Simulation summary

r2SCAN predicts that orthorhombic BiMg5Sc6 in Cmmm has a volume of 23.2 Å³ per atom.

r2SCAN gives Y6Mg23Co in Fm-3m a magnetisation of 0.022 T and a spin polarisation at Fermi level of -10 %.

r2SCAN+rVV10 predicts that silicon calcium oxynitride glass (Ca/(Si+Ca) = 0.07, N/(N+O) = 0.18) (remark: a learned potential made the glass; this method failed its lab check; its conductivities tend to be low) has a Allen-Feldman thermal conductivity (600 K) of 1.14 W/(m K).

HSE06 + spin-orbit coupling gives p-type transport in trigonal V2MgAg2BaO8 in P-3 a highest power factor over relaxation time (300 K) of 31 ×10¹⁰ W/(m K² s), a highest power factor over relaxation time (600 K) of 36 ×10¹⁰ W/(m K² s) and a highest power factor over relaxation time (900 K) of 35 ×10¹⁰ W/(m K² s).

r2SCAN+rVV10 gives CuBi2 in C2/m an absorption of a small sphere in water (400 to 700 nm) of 10 μm²/μm³ and an absorption of a small sphere in water (700 to 1350 nm) of 3.2 μm²/μm³.

r2SCAN with HSE06 band edges predicts that O substituting for F in trirutile Li2GeF6 (4f (0.28, 0.28, 0), growth limit minimizing the defect's ΔH_f) has a formation energy with Fermi level at valence band top (charge +1) of 0.25 eV, a formation energy with Fermi level at valence band top (charge 0) of 1.92 eV and a formation energy with Fermi level at valence band top (charge -1) of 6.59 eV.

r2SCAN gives HfCu in P4/nmm an elastic constant (C11) of 195 GPa, an elastic constant (C12) of 92.1 GPa, an elastic constant (C13) of 114 GPa, an elastic constant (C33) of 195 GPa, an elastic constant (C44) of 68.1 GPa and an elastic constant (C66) of 76.1 GPa.

HSE06 gives monoclinic UNaRb2S4 in P2/m a theoretical least direct gap of 2.32 eV.

r2SCAN+rVV10 predicts that C5H4N2O3S2 in P-1 has a volume of 10.7 Å³ per atom. Measurements on it find a volume of 11.38 Å³/atom (293 K, diffraction).

r2SCAN predicts that Gd4IrIn in F-43m has a formation energy of -0.60 eV per atom.

r2SCAN+rVV10 gives monoclinic C14H13AgClN5O4 in P21/m a volume of 10.3 Å³ per atom.

r2SCAN gives La3Rh7Sn2 in R-3m a unscreened plasma energy of free electrons of 2.58 eV, a least unscreened plasma energy over polarisations of 2.40 eV, a lowest plasmon of 10.75 eV, a plasmonic quality −ε1/ε2 at 633 nm of 0.19, a sunlight absorbed by an opaque piece of 38 % and a daylight through a 10 nm film of 21 %.

r2SCAN + spin-orbit coupling predicts that p-type transport in rhombohedral Sr3YB3O9 in R-3 (remark: The holes are so heavy that they may hop rather than move in bands, which the calculation assumes) has a Seebeck coefficient at 300 K (doping 1e+18 per cm³) of 783 μV/K, a Seebeck coefficient at 300 K (doping 1e+19 per cm³) of 584 μV/K, a Seebeck coefficient at 300 K (doping 1e+20 per cm³) of 386 μV/K and a Seebeck coefficient at 300 K (doping 1e+21 per cm³) of 183 μV/K.

PBEsol predicts that rhombohedral Sn3AsO4F3 in R3 (cell parameters taken from Sn3PO4F3) has a lowest optical phonon at the zone centre (negative if imaginary) of 62.04 cm⁻¹, a mean electronic relative permittivity of 4.056, a long-wavelength refractive index (mean over directions) of 2.014 and a birefringence (extraordinary less ordinary index) of 0.043.

r2SCAN predicts that orthorhombic NaSCN in Pnma has an isochoric specific heat at 298 K of 0.952 J/(g K).

HSE06 + spin-orbit coupling gives orthorhombic Ga2BaTe4 in Cccm a undoped Seebeck coefficient (a, 600 K) of -253 μV/K, a undoped Seebeck coefficient (a, 900 K) of -193 μV/K, a undoped Seebeck coefficient (b, 600 K) of -475 μV/K, a undoped Seebeck coefficient (b, 900 K) of -327 μV/K, a undoped Seebeck coefficient (c, 600 K) of -528 μV/K and a undoped Seebeck coefficient (c, 900 K) of -372 μV/K.

r2SCAN + spin-orbit coupling predicts that Ag8TiS6 in Pmn21 has a valence spin splitting of 51 meV and a conduction spin splitting of 0.00 meV.

r2SCAN+rVV10 predicts that Ga2Sn2Bi in P4/mbm has a formation energy of 0.16 eV per atom.

r2SCAN gives tetragonal Ga16Ni3Y4 in P4/mmm a colour CIELAB (L*) of 83, a colour CIELAB (a*) of -1, a colour CIELAB (b*) of -1 and a colour CIELAB (C*) of 1.

r2SCAN gives triclinic TiAl2Ca3Si3O13F2 in P-1 an electron density of states mass of 3.4 m_e, an effective density of conduction states at 300 K of 1.6e+20 per cm³, a distance to the next conduction band of 0.04 eV, a hole mass of 9.4 m_e, a hole density of states mass of 8.3 m_e and an effective density of valence states at 300 K of 6e+20 per cm³.

PBEsol predicts that monoclinic Al2B2N2SbAs in Cm (cell parameters taken from Ga2B2N2SbAs) has a lowest optical phonon at the zone centre (negative if imaginary) of 84.83 cm⁻¹.

r2SCAN+rVV10 predicts that WO2F2 in Cc has a mean electron effective mass of 0.88 electron masses.

r2SCAN+rVV10 predicts that monoclinic VO5P in C2/m has a field gradient Vzz (V) of -1.37 ×10²¹ V/m², a field gradient's asymmetry (V) of 0.35, a quadrupole coupling size (V) of 1.72 MHz, a highest NQR line (V) of 0.364 MHz, a field gradient Vzz (P) of 1.41 ×10²¹ V/m² and a field gradient's asymmetry (P) of 0.81.

r2SCAN+U predicts that monoclinic VMnP2O7 in C2 has an elastic constant (C44) of 92.0 GPa, an elastic constant (C55) of 74.0 GPa, an elastic constant (C66) of 40.9 GPa, an elastic constant (C15) of -10.1 GPa, an elastic constant (C25) of 31.0 GPa and an elastic constant (C35) of 15.3 GPa.

r2SCAN predicts that orthorhombic AlGa2Mo12Si in Pmmm has a field gradient's asymmetry (Si) of 0.49.

SCAN+rVV10 predicts that trigonal Te4As3PI4 in P3m1 has a formation energy of -0.19 eV per atom.

HSE06 predicts that trigonal Ge2Sn4Se5Te in P3m1 (+3% shear deformation between [1-100] and [11-20]) has a theoretical band gap of 0.29 eV.

r2SCAN gives cubic FeRuZrSc in F-43m (-2.25% (001) biaxial strain, out-of-plane dimension fixed) a mean distance to the nearest neighbour of 2.712 Å, a shortest distance from Sc to its first shell of neighbours of 2.712 Å and a longest distance from Sc to its first shell of neighbours of 2.712 Å.

r2SCAN gives tetragonal Re3U5C8 in P4/mbm a colour CIELAB (L*) of 74, a colour CIELAB (a*) of 2, a colour CIELAB (b*) of 2 and a colour CIELAB (C*) of 2.

HSE06 gives orthorhombic GaIrRuCa2Si in Pmm2 (+6.75% shear deformation between [010] and [100]) a lowest optical phonon at the zone centre (negative if imaginary) of 124.5 cm⁻¹.

r2SCAN gives hexagonal AlV4MgC2 in P-6m2 an interband ε2 (0.5 eV) of 62, an interband ε2 (0.75 eV) of 47, an interband ε2 (1 eV) of 35, an interband ε2 (1.25 eV) of 23, an interband ε2 (1.5 eV) of 16 and an interband ε2 (2 eV) of 18.

r2SCAN+rVV10 shifted to the HSE06 gap gives triclinic C18H16S2 in P-1 a theoretical onset above band gap of 0.02 eV, an onset of direct absorption at 10 per μm of 2.62 eV, a direct absorption at 589 nm of 0.00 per μm and an efficiency of an ideal solar cell 0.5 μm thick by direct absorption of 13.1 %.